First-principles data

According to r²SCAN shifted to the HSE06 gap, Cs4SrF6 [R-3c] has a direct absorption onset at α = 1 μm⁻¹ of 7.76 eV, a calculated energy difference ΔE (absorption onset minus band gap) of 0.20 eV, a direct absorption onset at α = 10 μm⁻¹ of 9.03 eV, a direct-transition absorption coefficient α(589 nm) of 0.00 per μm and a photovoltaic efficiency limit of a 0.5 μm film from direct optical transitions of 0.0 %. According to r²SCAN+U, double perovskite Y2NiMnO6 has a volume of 10.8 Å³/atom. At the r²SCAN level, a random alloy of Zn0.625Cu0.375O [P63mc] shows a mixing enthalpy of 34.5 meV/atom, an Ω (regular solution model) of 0.294 eV per shared site, a net magnetic spin moment μ_spin of 0.19 μB per atom, a calculated density of 5.79 g/cm3 and a relative excess volume V^E/V_Vegard of 0.0 %. According to HSE06, a (100)-oriented AlTa2O6 surface [P4_2/mnm] (O termination above 2 O, from the bulk band edges) has a surface ionisation energy of 5.13 eV. At the HSE06 level, Pt3Se4S4 [R3] (remark: doubtful: the cell and its end members may not have kept one structure) shows an enthalpy of mixing ΔH_mix from the R-3 end members Pt3Se8 and Pt3S8 of 24.42 meV/atom. According to HSE06, GaCl3 [C2/m] has a calculated smallest valence-to-conduction band separation at the same k-point of 5.61 eV and a calculated E_gap with SO coupling of 5.60 eV. According to PET-MAD-S 1.6+D3(BJ) (machine-learned potential), SrTeO4 [P2/c] has a volume of 14.4 Å³/atom. Experimentally, SrTeO4 (Pbcn) has a volume of 15.40 Å³/atom (295 K, diffraction). According to r²SCAN, Hf5Sn2C3 [R-3m] has a perceptual lightness L* of 75, a color coordinate a* of -1, a color parameter b* of 1 and a CIELAB chroma C* of 2.